DFT results

cristobalite-type BPO4 (I-4) was studied in rev-vdW-DF2, where its V/N equals 10.5 A^3/atom. As measured, it has a volume of 10.38 Å³/atom (diffraction).
CsH4N2O2P (P43212, tetragonal) was studied in r²SCAN, where its me* equals 0.45 mₑ.
the Ba-Pt-Sn compound BaPtSn4 (Cmcm, orthorhombic) was studied in r²SCAN, where its unscreened Drude plasma frequency ħω_p equals 4.54 eV, its smallest eigenvalue of the unscreened plasma frequency tensor equals 4.31 eV, its lowest volume plasmon energy Ep equals 12.21 eV, its −ε′/ε″ (633 nm) equals 0.51, its fraction of incident sunlight absorbed by an opaque specimen equals 33 % and its visible light transmittance of a 10 nm film equals 23 %.
Within r²SCAN, the Zr-Rh-Ir-Sn compound ZrRhIrSn (I-4m2, tetragonal) is found to have a bulk modulus B0 of 203 GPa.
terbium palladium germanide (TbPd2Ge2) (I4/mmm, tetragonal) was studied in r²SCAN, where its one-dimensional rms displacement of Tb atoms at 298 K equals 0.091 Å, its one-dimensional rms displacement of Pd atoms at 298 K equals 0.099 Å and its one-dimensional rms displacement of Ge atoms at 298 K equals 0.091 Å.
Within DD-RSH-CAM, Nb on Ti's site in Pb2Ti3O8 (C2/m) (site 4h at 0 0.26 0.5) (remark: further charges may be stable) is found to have an E(0/+) - E_VBM of 2.70 eV.
Cs2FeCr(CN)6 (Fm-3m) was studied in r²SCAN, where its valence band effective density of states Nv at 300 K equals 1.7e+20 per cm³, its splitting between the top valence band and the next same-spin band equals 2.63 eV and its depth of the opposite-spin valence-band top below the VBM equals 1.22 eV.
CsBaVSe4 (P21/m) was studied in r²SCAN+rVV10, where its V/N equals 32.6 A^3/atom.
bismuth arsenate (Pmn21, orthorhombic) was studied in r²SCAN, where its nearest-neighbour bond length d(As–O) equals 1.67 Å and its nearest-neighbour bond length d(Bi–O) equals 2.29 Å.
Within HSE06, c-silicon is found to have a calculated bandgap energy of 1.13 eV. Experiment gives it a band gap of 1.12 eV (adamantine, 300 K).
The (001) surface of Sc2CrC2 (C2/m) (5.5 Å film) was studied in PBEsol+DMFT, where its maximum long-time d-shell magnetic moment in the paramagnetic phase equals 0.440 μ_B, its largest unscreened (instantaneous) d-shell local moment equals 1.937 μ_B and its mass enhancement m*/m equals 1.206.
Within r²SCAN, lithium zirconium ruthenium phosphide (LiZrRuP) (F-43m, cubic) is found to have a V/N of 14.1 A^3/atom.
Within r²SCAN+rVV10, palladium gold telluride (Pd3AuTe6) (R3, rhombohedral) is found to have a CIE L* of 84, an a* coordinate in CIELAB color space of -3, a CIE b* of 1 and a chroma in the CIE L*a*b* colour space of 3.
Within r²SCAN, tungsten trioxide (Im-3, cubic) is found to have a me* of 0.30 mₑ. In the lab, WO3 (P21/c) shows an electron mass of 0.9 m_e (298 K, approximate value).
Within r²SCAN, Mg6AgZn5 (Cmmm) is found to have a σ_abs/V for a small spherical nanoparticle in water at λ = 400–700 nm of 7.8 μm²/μm³ and a σ_abs/V for a small spherical nanoparticle in water at λ = 700–1350 nm of 1.2 μm²/μm³.
the a-HfO2–largely disordered BaIr interface, interfacial oxygen 4.5 nm⁻² was studied in r²SCAN (remark: a learned potential made the glass; this method failed its lab check), where its EWF equals 3.398 eV.